Simulation summary

Formula  Symmetry  System  Method  Remark  Result  experimental value
KF·2H2O  Pmc21  -  r2SCAN and r2SCAN+rVV10  signs depend on the cell's orientation  clamped-ion electro-optic coefficient r23 0.03 pm/V; clamped-ion electro-optic coefficient r42 0.03 pm/V; clamped-ion electro-optic coefficient r33 -0.25 pm/V; clamped-ion electro-optic coefficient r51 -0.14 pm/V; clamped-ion electro-optic coefficient r13 -0.14 pm/V  -
Ca4GeSe5  I4  at 300 K  r2SCAN+rVV10  -  lattice thermal conductivity (κl) along [100] 2.4 W/m·K; b-direction phonon thermal conductivity kph 2.4 W/m·K; κL along c 2.5 W/m·K  -
RuAsP  Pmn2_1  electrons in the conduction band  r2SCAN with spin–orbit coupling  The undoped crystal's own electrons and holes change the coefficient by 10 μV/K or more up to 10¹⁹ per cm³ at 600 K and up to 10²⁰ at 900 K, and the second set's often at heavier doping and lower temperature too. Those values hang on the gap, and on giving electrons and holes the same relaxation time. r2SCAN usually makes a gap too narrow. HSE06 gives these bands a gap of 0.95 eV  thermoelectric power (TEP) at 300 K with doping of 1e+18 per cubic centimetre -518 μV K⁻¹; thermoelectric power (TEP) at 300 K with doping of 1e+19 per cubic centimetre -324 μV K⁻¹; thermoelectric power (TEP) at 300 K with doping of 1e+20 per cubic centimetre -150 μV K⁻¹; thermoelectric power (TEP) at 300 K with doping of 1e+21 per cubic centimetre -41 μV K⁻¹  -
SbHCl6  P-1  -  r2SCAN+rVV10  -  ΔEf -0.82 eV per atom  -
SrSn3Ti4O12  Amm2  at 12 GPa  GW (G0W0@r2SCAN)  -  computed Eg (direct) 2.357 eV  -
BaGd2O4  Pnma  -  r2SCAN meta-GGA  -  Ba 5p PDOS per atom integrated over occupied states 5.9; Ba 5p-band center vs. VBM (occupied states) -10.83 eV; Gd 5d PDOS per atom integrated over occupied states 1.3; Gd 5d-band center vs. VBM (occupied states) -1.95 eV; Gd 4f PDOS per atom integrated over occupied states 7.1; Gd 4f-band center vs. VBM (occupied states) -2.04 eV  -
Fe4CoIr5  Pmmm  -  r2SCAN meta-GGA  -  atomic volume 13.2 Å³/atom  -
C3H5NS2  P-1  at 6 GPa  HSE06+D3  -  a 4.981 Å; lattice parameter b 5.913 Å; cell parameter along the c axis 7.052 Å; D_calc 2.029 g/cm^3; mean NN distance 1.206 Å; shortest bond length from S to its first coordination sphere 1.657 Å  C3H5NS2 (P-1): a = 5.484, b = 6.5, c = 7.676 Å (single crystal, 150 K, single-crystal diffraction, on the paper's own axes)
Er3Co11B4  P6/mmm  -  r2SCAN meta-GGA  -  D_calc 9.50 g/cm^3  -
KTiHF6  P1  -  r2SCAN with spin–orbit coupling  -  valence-band spin splitting 4 meV; spin-orbit-induced spin splitting in the conduction band 0.00 meV  -
CaNi2P2  I4/mmm  -  r2SCAN meta-GGA  -  average Bader charge of Ca 1.37 e; average Bader charge of Ni 0.02 e; average Bader charge of P -0.71 e  -
HfTaMn  I4mm  -  r2SCAN meta-GGA  -  Ta–Mn nearest-neighbor distance 2.62 Å; Hf–Mn nearest-neighbor distance 2.76 Å  -
ScRu2Ga  P4/mmm  -  r2SCAN meta-GGA  -  lightness (L*) 65; CIELAB red-green coordinate a* 8; CIE 1976 b* coordinate -8; metric chroma C*ab 11  -
CuInHfS3  Cmcm  -  r2SCAN+rVV10  -  D_calc 6.14 g/cm^3; energy relative to competing phases 36 meV atom⁻¹; atomization energy per atom 4.88 eV per atom  -
KSr(NH2)3  P21/c  -  r2SCAN shifted to the HSE06 gap  -  refractive index n along [010] at λ = 589 nm 1.62; refractive index n for 589 nm light polarised nearly normal to the b–c plane 1.63; index of refraction at 589 nm for light polarized 3° from the c-axis 1.71  -
Ni7RhPt2  P-1  -  r2SCAN meta-GGA  -  ρλ along the worst axis 10.7 ×10⁻¹⁶ Ω m²; current spin polarization 13 %  -
RbCuScSe3  P21/m  -  r2SCAN+rVV10  -  Cu 3d projected DOS at the Fermi level (states/eV per Cu atom) 0.67; Sc 3d projected DOS at the Fermi level (states/eV per Sc atom) 0.14; Se 4p projected DOS at the Fermi level (states/eV per Se atom) 0.58  -
VMnCo4Si2  R-3m  -  HSE06 hybrid DFT  -  computed single-spin-channel band gap 1.62 eV  -
GdCuAl2  Cmmm  -  r2SCAN meta-GGA  -  Cu quadrupolar coupling constant CQ (absolute value) 3.35 MHz; highest Cu NQR frequency 1.85 MHz  -
Nb2CoAl3  Cmmm  -  r2SCAN meta-GGA  -  total magnetic moment per atom 0.28 μB per atom  -
half-Heusler ScNiBi  -  at 300 K  r2SCAN meta-GGA  -  ω at 50% κph accumulation (100 nm grains) 73 cm^-1; ω at 90% κph accumulation (100 nm grains) 106 cm^-1  -
Sn2SeS3  Pm  holes  HSE06 with spin–orbit coupling  -  thermoelectric power (TEP) at 600 K with doping of 1e+18 per cubic centimetre 648 μV K⁻¹; thermoelectric power (TEP) at 600 K with doping of 1e+19 per cubic centimetre 450 μV K⁻¹; thermoelectric power (TEP) at 600 K with doping of 1e+20 per cubic centimetre 256 μV K⁻¹; thermoelectric power (TEP) at 600 K with doping of 1e+21 per cubic centimetre 98 μV K⁻¹  -
Sr2Mg3H10  C2/m  p-type transport  HSE06 with spin–orbit coupling  -  maximum power factor per unit relaxation time (PF/τ) at 300 K 10 ×10¹⁰ W/(m K² s); maximum power factor per unit relaxation time (PF/τ) at 600 K 23 ×10¹⁰ W/(m K² s); maximum power factor per unit relaxation time (PF/τ) at 900 K 33 ×10¹⁰ W/(m K² s)  -
Ta2WRe  Fm-3m  (211) face  r2SCAN meta-GGA  -  specific surface energy 3.60 J/m^2  -